First-principles data

r2SCAN gives Ca4LaIr (I4/m, no. 87) a D_calc of 3.60 g/cm³, an energy relative to the most stable decomposition products of -1 meV atom⁻¹, a cohesion energy of 3.53 eV per atom and a density of states at the Fermi level of 0.70 per eV per atom.
r2SCAN predicts that wurtzite MgTe (uniaxial strain ε = -1% along [11-20]) has a lowest zone-center optical phonon frequency (negative if imaginary) of 40.93 1/cm, an average electronic part of the relative permittivity of 4.954 and a long-wavelength index of refraction (isotropic average) of 2.226.
r2SCANh predicts that CsCl-type TlBr (Pm-3m) has an isotropic modulus of rigidity of 10.3 GPa, an isotropic modulus of elasticity E of 27.0 GPa, an orientation-averaged Poisson's ratio of 0.316, an elastic stiffness c11 of 42.3 GPa, an elastic stiffness c12 of 15.6 GPa and an elastic stiffness c13 of 15.6 GPa. In experiments on it, the shear modulus is 8.8 GPa, the Young's modulus is 24 GPa, the Poisson's ratio is 0.33, the C11 is 37.6 GPa (cubic, single crystal, 298 K) and the C12 is 14.8 GPa (single crystal, 293 K, ultrasonic).
MACE-MPA-0 (machine-learned potential) gives Hf3TiPd2 (P4mm) (-1.6% biaxial strain in the (001) plane) (remark: without LO-TO splitting) a highest Γ-point phonon frequency of 237 1/cm.
LDA predicts that Se substituting for S (site 1 of 2) in Zr3S2Te4 (P3m1) (12.5% Se) (remark: doubtful) has a near-Fermi-level density of states (DOS, window half-width ≈ 0.4 eV) of 0.307 states/eV per atom.
r2SCAN gives Zr6Co2Rh (Immm, no. 71) an abs. cross section per particle volume (small sphere in water, 400–700 nm) of 12 μm²/μm³ and an abs. cross section per particle volume (small sphere in water, 700–1350 nm) of 3.9 μm²/μm³.
r2SCAN predicts that La2Al3 (Cmce, no. 64) has a mean imaginary part of the interband dielectric function from 800 to 2500 nm of 33.
r2SCAN gives 4H-SiC a lowest zone-center optical phonon frequency (negative if imaginary) of 199.8 1/cm, an average electronic part of the relative permittivity of 6.620, a long-wavelength index of refraction (isotropic average) of 2.573 and a birefringence n_∥ − n_⊥ relative to the optic axis of 0.050. In the lab, SiC (P63mc) shows an electronic permittivity of 6.56 (4H, in the basal plane) and a refractive index of 2.7 (4H). In the lab, SiC (4-layer polytype, P63mc) shows a size of the birefringence of 0.0543 (doped, at 584 nm, interference fringes in a prism).